Computed values

BaSnO2 [P21/c] was studied in r²SCAN, where its formation energy equals -2.20 eV per atom.

Within r²SCAN, Y3GaN [Pm-3m] is found to have a resistivity rise at 300 K of 0.38 % per K, a resistivity at 77 K of 3.9 μΩ cm, a resistivity of 8nm wire along best of three axes at 300 K of 55 μΩ cm, a current weighted mean free path at 300 K of 8.6 nm, a Drude lifetime at 300 K of 17 fs and an electronic thermal conductivity by Wiedemann Franz at 300 K of 27 W/(m K).

Within r²SCAN, SrAgRhF6 [P312] is found to have a largest electrons' part of the Pockels coefficient of 0.76 pm/V.

Bi2Se2IBr [Pm] (under uniaxial strain of +0.8% in the [001] direction) was studied in rVV10 (remark: without LO-TO splitting), where its highest zone-center phonon equals 166 cm⁻¹.

Within r²SCAN, Ag2SbS3 [Imm2] is found to have a volume of 23.8 Å³ per atom.

BiN3S4Cl4 [P-1] was studied in r²SCAN+rVV10 shifted to the HSE06 gap, where its refractive index at 589 nm (at 11° from b) equals 1.90, its refractive index at 589 nm (at 44° from c) equals 2.31 and its refractive index at 589 nm (at 41° from a) equals 2.48.

Within r²SCAN, thulium sesquisulfide [P21/m] is found to have a bulk modulus of 81 GPa.

Within r²SCAN, NiTa3S6 [P6322] is found to have a largest atomic moment of 1.19 μB, a magnetisation of 0.00 T, a size of the spin polarisation at Fermi level of 0.00 % and a lead of parallel spins over the best other order of -14 meV per magnetic atom.

scheelite-type BaWO4 [I41/a] (at 3 GPa) was studied in r²SCAN, where its lowest optical phonon at the zone centre (negative if imaginary) equals 60.63 cm⁻¹, its mean electronic relative permittivity equals 3.373, its long-wavelength refractive index (mean over directions) equals 1.837 and its birefringence (extraordinary less ordinary index) equals 0.002. When BaWO4 (I41/a) at ambient pressure is measured, the refractive index is 1.84.

Zr6RuZn5 [Cmmm] was studied in r²SCAN, where its resistivity times mean free path along worst axis equals 83.9 ×10⁻¹⁶ Ω m².

Ta2V2WFe [P4mm] was studied in r²SCAN (remark: doubtful), where its density of states within about 0.2 eV of the Fermi level equals 0.678 states/eV per atom and its largest spin moment on one atom equals 2.046 μB.

La2Ir2Ni [Immm] (+4.5% (001) biaxial strain) was studied in HSE06, where its lowest optical phonon at the zone centre (negative if imaginary) equals 53.70 cm⁻¹.